composition	cell volume (experimental)
Fe2H16S2O17 (P-1, Z = 2, diffraction)	688.5 Å³, or 9.30 Å³ per atom
Cu (Fm-3m, 4 atoms per cell)	47.2 Å³, or 11.80 Å³ per atom
RaF2 (Fm-3m, Z = 4, diffraction)	258.2 Å³, or 21.52 Å³ per atom
Na3BP2 (P21/c, Z = 4, diffraction)	554.9 Å³, or 23.12 Å³ per atom
Zr3AlC2 (P63/mmc, 12 atoms per cell)	191.6 Å³, or 15.97 Å³ per atom
Li2Se (antifluorite, Fm-3m, Z = 4)	217.8 Å³, or 18.15 Å³ per atom
MgTe2 (Pa-3, 12 atoms per cell, diffraction)	346.7 Å³, or 28.89 Å³ per atom
Mn2P (hexagonal, P-62m, 9 atoms per cell)	111.1 Å³, or 12.35 Å³ per atom
C3H3N2S (P21/c, Z = 4, 150 K, diffraction)	386.8 Å³, or 10.74 Å³ per atom
CsNO3 (II (trigonal), P31, Z = 9, 298 K)	801.2 Å³, or 17.80 Å³ per atom
AgLa (CsCl type, Pm-3m, Z = 1)	54.44 Å³, or 27.22 Å³ per atom
HoMg (Pm-3m, 2 atoms per cell, diffraction)	53.58 Å³, or 26.79 Å³ per atom
Nb4N3 (tetragonal ordered, I4/mmm, 14 atoms per cell)	165.8 Å³, or 11.84 Å³ per atom
K3Sb (cubic DO3, Fm-3m, 16 atoms per cell)	614.1 Å³, or 38.38 Å³ per atom
RbH2PO4 (paraelectric tetragonal, I-42d, 32 atoms per cell, 298 K, neutron diffraction)	422.4 Å³, or 13.20 Å³ per atom
CoSb3 (skutterudite, Im-3, Z = 8, 298 K)	737.4 Å³, or 23.04 Å³ per atom